- Ra3Si6O12N2 (P-3): DFT-r2SCAN mean Bader charge (Ra) 1.70 e, mean Bader charge (Si) 3.29 e, mean Bader charge (O) -1.67 e, mean Bader charge (N) -2.41 e
- Mn7Ni (Pmmm), +1.5% biaxial strain in the (001) plane: DFT-PBEsol (remark: doubtful) density of states within about 0.2 eV of the Fermi level 1.262 states/eV per atom, spin polarisation near the Fermi level 14.07 %, largest spin moment on one atom 1.754 μB, energy relative to the unstrained cell 3.808 meV/atom, mean in-plane stress, positive in tension 3.405 GPa
- YNMO (C2/m): r²SCAN+U (remark: has imaginary modes; without LO-TO splitting) highest zone-center phonon 685 cm⁻¹
- SrPd$_{9}$Sb$_{2}$ (I4$_{1}$/amd): DFT-r2SCAN reflectance (450 nm) 57 %, reflectance (550 nm) 59 %, reflectance (633 nm) 59 %, reflectance (650 nm) 60 %
- CrP$_{4}$O$_{12}$ (P2$_{1}$): r²SCAN+U electron density of states mass 16 m_e, effective density of conduction states at 300 K 1.6e+21 per cm³, distance to the next conduction band of its spin 0.00 eV, distance to the conduction bottom of the other spin 2.22 eV, hole mass 14 m_e, hole density of states mass 8.0 m_e
- MgF$_{2}$(101) [P4$_{2}$/mnm] on a CoF$_{2}$(101) [P4$_{2}$/mnm] substrate: r²SCAN+rVV10 work of separation 1.85 J/m², shortest distance across 1.98 Å, interface dipole -0.0975 eV
- Mn5Ga3Ge2 (Cmcm): DFT-r2SCAN states at the Fermi level 0.63 per eV per atom
- Co$_{4}$Ag$_{3}$ (R$\bar{3}$m), +1.5% uniaxial deformation along [11$\bar{2}$0]: BEEF-vdW density of states within about 0.2 eV of the Fermi level 0.654 states/eV per atom, spin polarisation near the Fermi level -55.94 %, largest spin moment on one atom 1.750 μB
- Rb2Pb2AsBi (P3m1): AM05 median energy of the optical transitions 1.962 eV
- Ca$_{2}$Pd$_{4}$AuSb$_{3}$ (P$\bar{4}$m2): DFT-r2SCAN mean Bader basin volume (Ca) 14.9 Å³, mean Bader basin volume (Pd) 22.0 Å³, mean Bader basin volume (Au) 23.8 Å³, mean Bader basin volume (Sb) 25.5 Å³
- ScMn$_{4}$P$_{2}$ (P4$_{2}$/mnm): DFT-r2SCAN formation energy -0.7 eV per atom
- Cs$_{2}$IrBr$_{6}$ (Fm$\bar{3}$m): DFT-HSE06 calculated band gap 1.0 eV
- wurtzite GaN (P63mc), on the r2SCAN structure: G0W0 from PBE calculated least direct gap 3.27 eV; vs expt.: band gap 3.34 eV
- Zn$_{2}$TiWO$_{6}$ (R3): r²SCAN+U electron density of states mass 3.3 m_e, effective density of conduction states at 300 K 1.5e+20 per cm³, distance to the next conduction band of its spin 0.26 eV, hole mass 2.5 m_e, hole density of states mass 5.2 m_e, effective density of valence states at 300 K 2.9e+20 per cm³
- amorphous Sb$_{17}$Ge$_{5}$Se$_{46}$Te$_{32}$: r²SCAN+rVV10 (remark: a learned potential made the glass) density 5.18 g/cm³
- AgScZrS$_{4}$ (Imma), 600 K: DFT-r2SCAN cubic forces at classical thermal displacements percent of harmonic 29, four phonon percent of heat carrying phonons scattering 16, tunnelling percent of conductivity 25